DFT results

In experiments on unstrained Ti2N (I41/amd), the volume is 12.58 Å³/atom (diffraction).
Task: estimate the r2SCAN result for δ′-Ti2N (I41/amd) (+1% biaxial strain in the (001) plane).
Answer: V/N 12.8 Å³/atom

Q: What does PBEsol give for Ag4InBi (F-43m)?
A: The V/N is 20.1 Å³/atom.

Task: estimate the r2SCAN result for Na₂Tl₂MnO₆ (#12).
Answer: V/N 13.5 Å³/atom

Task: estimate the PBEsol result for CsLaSeTe (#160).
Answer: V/N 38.2 Å³/atom

Q: What does r2SCAN give for MgPb₄S₄Se (#160)?
A: The V/N is 25.4 Å³/atom.

In experiments on unstrained ZrGeO4 (I41/a), the volume is 10.41 Å³/atom (diffraction).
Q: What does WC give for ZrGeO4 (Cmmm) (-3% biaxial strain in the (001) plane)?
A: The V/N is 10.7 Å³/atom.

Task: estimate the r2SCAN result for PdIrO4 (P2/m).
Answer: V/N 10.7 Å³/atom

Q: What does BEEF-vdW give for Ta₂MoS₄Se₂ (#156)?
A: The V/N is 21.9 Å³/atom.